First-principles data

We ran SCAN0 on monoclinic CoI3 [C2/m, monoclinic] (-0.8% [010] uniaxial strain) and found that its computed smallest direct gap is 2.588 eV.
When the (11-20) surface of RbNaPb2As2 [P3m1] (8.5 Å film) is calculated with HISS, the computed smallest direct gap is 0.805 eV.
We ran PBE0 on Ga4BAs5 [R3m] (+1% uniaxial strain along [11-20]) and found that its computed smallest direct gap is 1.234 eV, its ΔE vs. the undeformed cell is 0.863 meV per atom and its applied uniaxial stress (σ > 0 for tension) is 1.314 GPa.
We ran hybrid DFT (HSE06) on monoclinic Al4N3P [Pm, monoclinic] ((001)-plane biaxial strain: -1.5%) and found that its computed smallest direct gap is 1.350 eV, its ΔE vs. the undeformed cell is 5.479 meV per atom and its ⟨σ_∥⟩ (tension positive) is -4.761 GPa.
When tetragonal FeAl3 (iron trialuminide) [P42/mnm, tetragonal] is calculated with HSEsol, the computed smallest direct gap is 1.325 eV.
When chalcopyrite CuBSe2 (-4.5% [001] uniaxial strain) is calculated with WC, the computed smallest direct gap is 1.089 eV.
We ran DFT (r2SCAN) on monoclinic RhSnTe [P21/c, monoclinic] and found that its computed smallest direct gap is 0.475 eV.
When cubic LiTiIrSn [F-43m, cubic] (lattice parameters set to LiHfIrSn values) is calculated with hybrid DFT (HSE06), the computed smallest direct gap is 2.089 eV and the hole effective mass m_h* harmonically averaged over directions is 0.692 m_e.
When the (010) surface of Pb3SnSe2Te2 [Cm] (11.0 Å film) is calculated with TM, the computed smallest direct gap is 0.635 eV.
We ran hybrid DFT (HSE06) on KYSe2 [R3m] and found that its computed smallest direct gap is 3.777 eV.
When orthorhombic MgZn4S3Te2 [Imm2, orthorhombic] is calculated with hybrid DFT (HSE06), the computed smallest direct gap is 2.107 eV.
When rhombohedral ZnInAsTe [R3m, rhombohedral] (lattice parameters set to ZnInAsSe values) is calculated with N12-SX, the computed smallest direct gap is 1.386 eV.
We ran DFT (PBEsol) on SrTa2O6 [P-31m] (+2.4% biaxial strain in the (10-10) plane) and found that its computed smallest direct gap is 4.311 eV. In the lab, unstrained SrTa2O6 (orthorhombic, Pnma) shows a band gap of 4.4 eV.
When tetragonal CdSiN2 [I-42d, tetragonal] ((001)-plane biaxial strain: -2.4%) is calculated with DD-RSH-CAM, the computed smallest direct gap is 4.288 eV.
When NiGeO3 [R-3] is calculated with hybrid DFT (HSE06) (remark: doubtful: two programs disagree under PBEsol), the computed smallest direct gap is 4.986 eV.
We ran hybrid DFT (HSE06) on rhombohedral NaInO2 (sodium indate) [R-3m, rhombohedral] (ε = -2.4% along [1-100], all other strain components zero) and found that its computed smallest direct gap is 3.747 eV, its ΔE vs. the undeformed cell is 5.902 meV per atom and its applied uniaxial stress (σ > 0 for tension) is -6.041 GPa. Experimentally, unstrained NaInO2 (R-3m) has a band gap of 3.85 eV (powder, diffuse reflectance).